First-principles data

Ag2GeTe3 (Imm2); r²SCAN+rVV10, harmonic; maximum phonon wavenumber at the r2SCAN level: 238 1/cm; r²SCAN-calculated S_vib at 298 K: 282.6 J/(mol K); softest unstable phonon frequency calculated with the r2SCAN functional (negative, or 0 if there is none): 0 1/cm; r2SCAN rms vibrational amplitude of Ag per Cartesian direction at 0 K: 0.0545 Å; r2SCAN Ag-projected mean phonon frequency ⟨ω⟩: 83 1/cm; mean force constant of Ag (r2SCAN): 58 N/m
La2Ni4AuSn3 (P-4m2); r2SCAN; E_hull: 57 meV/atom; energy of cohesion: 4.49 eV atom⁻¹; total density of states (TDOS) at EF: 0.72 per eV per atom; unrenormalised electronic heat capacity coefficient: 17.0 mJ/(mol K²); density: 8.86 g/cc; ΔHf (incl. SOC): -0.523 eV atom⁻¹
CeTe2Se (Cmcm); r²SCAN+rVV10; E_hull: 8 meV/atom; energy of cohesion: 4.36 eV atom⁻¹; total density of states (TDOS) at EF: 0.27 per eV per atom; unrenormalised electronic heat capacity coefficient: 2.52 mJ/(mol K²); density: 6.73 g/cc; ΔHf (incl. SOC): -1.353 eV atom⁻¹
Rh2IrZn9 (P-1); r2SCAN; E_hull: 94 meV/atom; energy of cohesion: 2.86 eV atom⁻¹; total density of states (TDOS) at EF: 0.36 per eV per atom; unrenormalised electronic heat capacity coefficient: 10.3 mJ/(mol K²); density: 9.95 g/cc; ΔHf (incl. SOC): -0.252 eV atom⁻¹
IrO2 (Pa-3); r2SCAN; constant-pressure heat capacity at 300 K: 53.7 J/(mol K); mass-specific heat capacity at 300 K: 0.239 J g⁻¹ K⁻¹; electronic specific heat Cel: 1.2 J/(mol K) [observed: IrO2 (P42/mnm): heat capacity = 57.32 J/(mol K) (298 K)]
Sc3Zr2Bi3 (P6_3/mcm); r2SCAN; E_hull: 36 meV/atom; energy of cohesion: 4.41 eV atom⁻¹; total density of states (TDOS) at EF: 0.46 per eV per atom; unrenormalised electronic heat capacity coefficient: 8.64 mJ/(mol K²); density: 8.08 g/cc; ΔHf (incl. SOC): -0.579 eV atom⁻¹
FeNi5Zn2 (I4/mmm); r2SCAN; E_hull: 30 meV/atom; energy of cohesion: 4.02 eV atom⁻¹; total density of states (TDOS) at EF: 0.36 per eV per atom; unrenormalised electronic heat capacity coefficient: 6.88 mJ/(mol K²); density: 8.86 g/cc
Cr5Si (P-3m1); PBEsol+DMFT; electronic specific-heat coefficient γ: 12.588 mJ/(mol K²)
Co2Ga3 (P4), double counting: fixed, bands: pbesol, kelvin: 600; PBEsol+DMFT at 600 K with a fixed double counting; magnetic-ion contribution to the states at the poorer edge of the DMFT gap (0 if there is no gap or a wide band sets it): 0.00 %; electronic heat capacity coefficient by DMFT: 15.5 mJ/(mol K²)
TiRhIrIn (F-43m); r2SCAN; E_hull: 70 meV/atom; energy of cohesion: 5.59 eV atom⁻¹; total density of states (TDOS) at EF: 0.51 per eV per atom; unrenormalised electronic heat capacity coefficient: 4.84 mJ/(mol K²); density: 12.11 g/cc; ΔHf (incl. SOC): -0.670 eV atom⁻¹
Y3Co8Cu (R3m); r2SCAN; E_hull: 100 meV/atom; energy of cohesion: 4.55 eV atom⁻¹; total density of states (TDOS) at EF: 0.85 per eV per atom; unrenormalised electronic heat capacity coefficient: 24.1 mJ/(mol K²); density: 7.60 g/cc
Cs3ZnF6 (C2/m); r2SCAN; E_hull: 6 meV/atom; energy of cohesion: 3.49 eV atom⁻¹; total density of states (TDOS) at EF: 0.50 per eV per atom; unrenormalised electronic heat capacity coefficient: 11.8 mJ/(mol K²); density: 4.65 g/cc
TiMoB2 (Amm2); r²SCAN, harmonic; r²SCAN-calculated S_vib at 298 K: 54.0 J/(mol K); frequency of the top phonon branch at Γ at the r2SCAN level, ignoring LO-TO splitting: 682 1/cm; softest unstable phonon frequency calculated with the r2SCAN functional (negative, or 0 if there is none): 0 1/cm; r2SCAN wavenumber of the lowest Γ-point optical phonon (negative when imaginary): 263 1/cm; centre of gravity of the r²SCAN vibrational density of states: 434 1/cm; phonon zero-point energy computed with the r2SCAN functional: 80.8 meV/atom
Ru5Pt4 (I4/mmm), +2% uniaxial strain along [110]; PBEsol+DMFT; electronic specific-heat coefficient γ: 21.951 mJ/(mol K²)
Mg2Al (C2/m); r2SCAN; E_hull: 53 meV/atom; energy of cohesion: 2.30 eV atom⁻¹; total density of states (TDOS) at EF: 0.39 per eV per atom; unrenormalised electronic heat capacity coefficient: 2.79 mJ/(mol K²); density: 2.06 g/cc
nickel(II) chromite (NiCr2O4) (Ima2); r²SCAN+U; S_vib at 50 K: 3.5 J/(mol K); S_vib at 100 K: 18.9 J/(mol K); S_vib at 200 K: 63.0 J/(mol K); S_vib at 298 K: 107.1 J/(mol K); S_vib at 600 K: 209.3 J/(mol K); S_vib at 1000 K: 293.3 J/(mol K) [observed: NiCr2O4 (I41/amd): standard entropy = 140 J/(mol K) (polycrystal, 298.15 K, adiabatic calorimetry)]